DFT results

Q: What does r2SCAN+rVV10 give for tetragonal Bi2TlLi (P4/mmm)?
A: The volume is 27.2 Å³ per atom.

Q: What does r2SCAN+U give for rock-salt LiBr (Fm-3m)?
A: The volume is 20.6 Å³ per atom.
In experiments on it, the volume is 20.81 Å³/atom (diffraction).

Task: estimate the r²SCAN result for tetragonal V2ZrScGe2 (P4mm).
Answer: volume 17.1 Å³ per atom

Q: What does LDA give for L12 SnPd3 (Pm-3m)?
A: The volume is 15.3 Å³ per atom.
Measurements on SnPd3 (Pm-3m) find a volume of 15.61 Å³/atom (diffraction).

Task: estimate the GGA-PBEsol result for MoSi2-type Au2Al.
Answer: volume 16.1 Å³ per atom

Task: estimate the GGA-PBE result for Ga4Al6Sn (I4/mmm).
Answer: volume 18.5 Å³ per atom

Task: estimate the r²SCAN result for monoclinic AlBe3LiS5 (P21).
Answer: volume 16.4 Å³ per atom

Task: estimate the r2SCAN+D4 result for Ge2Te (R3m).
Answer: volume 26.4 Å³ per atom

Q: What does r²SCAN give for rhombohedral Eu3As2O8 (R-3m)?
A: The volume is 13.8 Å³ per atom.

Q: What does MACE-MPA-0 (machine-learned potential) give for AlBAs2 (P-4m2)?
A: The volume is 18.6 Å³ per atom.

Task: estimate the PET-MAD-S 1.6+D3(BJ) (machine-learned potential) result for rock-salt strontium monosulfide (biaxial ε_∥ = +1.5%, (111) plane).
Answer: volume 27.7 Å³ per atom
As measured, unstrained SrS (Fm-3m) has a volume of 27.27 Å³/atom (diffraction).

Q: What does GFN1-xTB (tight binding) give for zinc-blende boron monophosphide ([111] axis strained uniaxially by -1.2%)?
A: The volume is 11.9 Å³ per atom.
In the lab, unstrained BP (F-43m) shows a volume of 11.77 Å³/atom (diffraction).

Q: What does PET-OMAD-S (machine-learned potential) give for hexagonal Nb2RuZrN4 (P-6m2)?
A: The volume is 10.6 Å³ per atom.

Task: estimate the EAM (force field) result for trigonal NiCo2Pt (P3m1) ([1-100] axis strained uniaxially by -2.4%).
Answer: volume 11.8 Å³ per atom

Task: estimate the r2SCAN+rVV10 result for orthorhombic AgCsTe (Cmce).
Answer: volume 38.6 Å³ per atom

Task: estimate the r2SCAN+U result for orthorhombic AlNiKF6 (Imma).
Answer: volume 13.6 Å³ per atom